Compound & Space group & Case & Method & Remark & Result & experiment \\
\hline
CdAl4P4Se & R3m & - & r2SCAN & - & electron Fröhlich coupling constant 0.398; polaron binding energy for electrons 18 meV; e⁻ polaron eff. mass 0.38 m_e; valence-band Fröhlich constant 0.679; E$_{bind}$ of the hole polaron 32 meV; hole effective mass including the polaron correction 1.4 m_e & - \\
Ag2ZnSiO4 & Pc & - & r2SCAN & - & percent a-axis strain at 1% volumetric strain 0.17; percent change in lattice parameter b per 1% change in volume 0.65; Δc/c$_0$ in percent at a ΔV/V$_0$ of 1% 0.24 & - \\
Ca1 O4 Si1 Zn1 & Cmcm & - & r2SCAN & - & calculated smallest direct band-gap energy E$_g$,dir 3.72 eV & - \\
β-NaFeO2-type MgSiN$_2$ & - & lithium on the magnesium site (LiMg) & r2SCAN with HSE06 band edges & further charges may be stable & unpaired electron count at charge 0 1; unpaired electron count at charge -1 0.00 & - \\
Ag3 In1 Mg4 & P4/mmm & - & r2SCAN & - & bulk elastic modulus 64 GPa & - \\
KCN & Cc & - & a fit to the RPA's screening (on r2SCAN's bands) & - & inverse range of the dielectric screening 1.33 Å⁻¹ & - \\
Be1 Cd4 Se3 Te2 & Imm2 & - & r2SCAN & - & frequency of the lowest Γ-point optical mode (negative values denote imaginary frequencies) 28.22 1/cm & - \\
F3 I1 Sn2 & C222$_1$ & - & r2SCAN & - & maximum squared thickness-shear coupling factor 0.2 %; highest e$_{31}$,f under substrate clamping 0.13 C/m²; (e$_{31}$,f²/ε)_max 0.05 GPa & - \\
Fe1 Ge1 S2 & P$\bar{1}$ & - & r2SCAN+rVV10 & - & heat of formation -0.3 eV atom⁻¹ & - \\
a-Al$_{0.7}$Sr$_{0.3}$O$_{1.35}$/gallium nitride interface & - & - & r2SCAN with hybrid band edges & a learned potential made the glass & valence band offset (VBO, barrier for holes from GaN into Al$_{0.7}$Sr$_{0.3}$O$_{1.35}$) 1.24 eV & - \\
Pm-3m SrMg(100) on Pmn21 Cu2CdSiS4(010) & - & - & r2SCAN+rVV10 & this method failed a lab check: work of separation & work per unit area to separate the interface into two free surfaces 1.03 J m-2 & - \\
Br2 Cl1 Cr1 & C2/m & - & rev-vdW-DF2 & - & average electron effective mass 1.66 m_e & - \\
Au1 Cu2 Ga3 Sn3 Zr3 & P$\bar{1}$ & - & LDA & doubtful: it includes the strain energy of another functional's geometry & formation energy referenced to the Pmmm phases of ZrAuGaSn and ZrCuGaSn 5.858 meV/atom & - \\
AgMg2InTe4 & I-42m & - & r2SCAN+SOC & - & thermopower S (undoped, a direction, 900 K) -476 μV/K; intrinsic S$_{cc}$(900 K) -381 μV/K & - \\
Ga1 Ge5 Mn6 Sc1 & P$\bar{6}$m2 & - & r2SCAN & - & net magnetization 0.0 μ_B/atom & - \\
O1 Ra2 Sb2 Sr2 & I4/mmm & - & r2SCAN+rVV10 & - & hole effective mass in the ab plane 0.23 m_e; hole effective mass along the c axis 2.0 m_e & - \\
Ga2SeTe2 & Cc & -1.5% biaxial strain in the (010) plane & PBEsol & - & frequency of the lowest Γ-point optical mode (negative values denote imaginary frequencies) 35.97 1/cm & - \\
Nb1 Ni14 Ta1 & P4/mmm & - & r2SCAN & - & density of states at the Fermi level with spin-orbit coupling 0.76 per eV per atom; cohesive energy E$_c$ including the spin-orbit interaction 4.99 eV atom⁻¹ & - \\
Ca4 Mg5 Y1 & P4/mmm & - & r2SCAN & - & C11 40.9 GPa; C12 22.8 GPa; C13 24.5 GPa; C33 37.4 GPa; C44 31.4 GPa; C66 31.3 GPa & - \\
Au1 Ni1 Sb2 & P$\bar{3}$m1 & - & r2SCAN & - & g(E$_F$) 0.40 per eV per atom & - \\
w-BAs & - & P = 8 GPa & PBEsol & - & atomic volume 13 Å³ per atom & BAs (F-43m) at ambient pressure: volume = 13.63 Å³/atom (diffraction) \\
Ba3 O16 Pb1 S4 & Pm & - & r2SCAN & - & pressure coefficient of the band gap dE_g/dP 115 meV/GPa; calculated dE_g/d ln V -6.78 eV; calculated logarithmic volume derivative of the minimum direct bandgap -6.58 eV; modulus of hydrostatic compression 59.2 GPa & - \\
Ca4PtAu & P4/mmm & - & r2SCAN & - & Re ε$_r$ at 633 nm wavelength -12; absorptive part ε$_2$ of the complex permittivity for 633 nm light 17 & - \\
In3GaTeSeS2 & Pm & - & LDA & doubtful: it relaxed to a cell whose proportions differ from the given one's by over 8% & average electron effective mass 0.30 m_e & - \\
Au2 Ca1 O16 S4 & C2/m & mobile electrons & r2SCAN+SOC & The electrons are so heavy that they may hop rather than move in bands, which the calculation assumes & thermopower at 900 K for a doping level of 1e+18 cm⁻³ -824 μV/K; thermopower at 900 K for a doping level of 1e+19 cm⁻³ -626 μV/K; thermopower at 900 K for a doping level of 1e+20 cm⁻³ -427 μV/K; thermopower at 900 K for a doping level of 1e+21 cm⁻³ -228 μV/K & - \\
Fe1 Mg1 O14 P4 V1 & P1 & - & HSE06 & - & calculated band-gap energy 2.4 eV & - \\
Cr3 O24 S6 Zn1 & R3 & - & r2SCAN+U & - & zz component of the Zn electric-field-gradient tensor in its principal axis system 0.06 ×10²¹ V/m²; η$_Q$(Zn) 0.00; magnitude of e²qQ/h at the Zn site 0.166 MHz; highest-frequency Zn NQR line 0.050 MHz & - \\
Co1 In1 Ni1 Ti1 & F$\bar{4}$3m & - & r2SCAN & - & reflectivity (450 nm) 51 %; reflectivity (550 nm) 39 %; reflectivity (633 nm) 54 %; reflectivity (650 nm) 55 % & - \\
Mg1 O9 Rh2 Sr3 & P$\bar{3}$m1 & - & r2SCAN & - & plasma frequency ω$_p$ 1.70 eV; root mean square (RMS) electron velocity on the Fermi surface 2.59 ×10⁵ m/s; ρ·λ 44.8 ×10⁻¹⁶ Ω m²; ω$_p$,min 0.10 eV; ω$_p$,max 2.08 eV; resistivity–mean free path product along the best axis 29.9 ×10⁻¹⁶ Ω m² & - \\
SrZr2F10 & C2/c & holes & HSE06+SOC & The holes are so heavy that they may hop rather than move in bands, which the calculation assumes & thermopower at 900 K for a doping level of 1e+18 cm⁻³ 840 μV/K; thermopower at 900 K for a doping level of 1e+19 cm⁻³ 641 μV/K; thermopower at 900 K for a doping level of 1e+20 cm⁻³ 443 μV/K; thermopower at 900 K for a doping level of 1e+21 cm⁻³ 243 μV/K & - \\
N8 Ti7 W1 & P$\bar{4}$3m & - & r2SCAN & - & theoretical density 6.85 g cm⁻³; crystal binding energy relative to isolated atoms 6.65 eV atom⁻¹; D(E$_F$) 0.44 per eV per atom & - \\
Ga2 Sc1 Th1 Zn2 & P$\bar{3}$m1 & - & r2SCAN & - & Th-6d N(E$_F$) per eV per Th atom 0.87; Th-5f N(E$_F$) per eV per Th atom 0.24; Sc-3d N(E$_F$) per eV per Sc atom 0.92; Zn-3d N(E$_F$) per eV per Zn atom 0.015; Ga-4s N(E$_F$) per eV per Ga atom 0.006; Ga-4p N(E$_F$) per eV per Ga atom 0.19 & - \\